DFT results

## Cd1 In2 O6 Sn1 (space group R-3)
r2SCAN meta-GGA results
volume: 13 Å^3/atom

## RaPbTeO6 (space group P312)
r2SCAN meta-GGA results
volume: 17 Å^3/atom

## MnFePd6 (space group P4/mmm)
r2SCAN meta-GGA results
volume: 15 Å^3/atom

## cubic CaGeO3 perovskite (space group Pm-3m)
DFT-LDA results
volume: 10 Å^3/atom
observed: CaGeO3 (Pnma): volume 10.32 Å³/atom (diffraction)